DFT results

Cs3SO4H (space group P-43m), -1% uniaxial strain along [111]; DFT (r2SCAN); atomic volume 23.6 Å3/atom
Cu2Pt3O8 (space group No. 12); r2SCAN+U; atomic volume 11.4 Å3/atom
Bi2SbSe4 (space group No. 74); DFT (r2SCAN); atomic volume 29.6 Å3/atom
HfPdNiAl (space group No. 216); SCAN; atomic volume 14.9 Å3/atom
In3Zr3TiS8 (space group R-3m); DFT (r2SCAN); atomic volume 23.3 Å3/atom
SrMg2CuAu4 (space group No. 166); DFT (r2SCAN); atomic volume 20.3 Å3/atom
Au2InBSe4 (space group No. 82); DFT (PBEsol); atomic volume 22.6 Å3/atom
Zn5Al2S8 (space group I-4m2); DFT (r2SCAN); atomic volume 20.1 Å3/atom
GeS2 (space group No. 137); rev-vdW-DF2; atomic volume 22.2 Å3/atom; vs experiment: GeS2 (I-42d): volume 22.88 Å³/atom (diffraction)
Sr4As2O (space group No. 139); r2SCANh; atomic volume 27.4 Å3/atom
TiZrTa2Si2 (space group No. 107); DFT (r2SCAN); atomic volume 17.4 Å3/atom
PbCrPuO6 (space group No. 163); r2SCAN+U; atomic volume 14.4 Å3/atom
Cs4RbK3Cl8 (space group No. 166); r2SCAN+rVV10; atomic volume 36.2 Å3/atom
HfZr3O8 (space group No. 2); DFT (r2SCAN); atomic volume 11.7 Å3/atom
MgCd4Se5 (space group No. 82); DFT (PBEsol); atomic volume 27.8 Å3/atom
Cu2HgIn2Se5 (space group No. 8); PBEsol+D3; atomic volume 24.5 Å3/atom
MgTi2TaN4 (space group No. 123); DFT (r2SCAN); atomic volume 9.8 Å3/atom
Mg5FeO6 (space group No. 12); r2SCAN+U; atomic volume 9.5 Å3/atom
La2NiGe3 (space group No. 25); PET-OMat-S (machine-learned potential); atomic volume 22.5 Å3/atom
Sc3Ni6Ga2 (space group Im-3m); DFT (r2SCAN); atomic volume 14.2 Å3/atom
Rh2NiCuAl4 (space group No. 38); DFT (PBEsol); atomic volume 12.8 Å3/atom
27R-SiC, +3% uniaxial deformation along [1-100]; hybrid DFT (HSE06); atomic volume 10.5 Å3/atom; vs experiment: unstrained SiC (27-layer polytype, R3m): volume 10.34 Å³/atom (diffraction)
C16H14IN3S2 (space group No. 1), at p = 6 GPa; CHGNet 0.3.0+D3(BJ) (machine-learned potential); atomic volume 8.1 Å3/atom
Mg5Rh6Al (space group Immm); DFT (r2SCAN); atomic volume 14.4 Å3/atom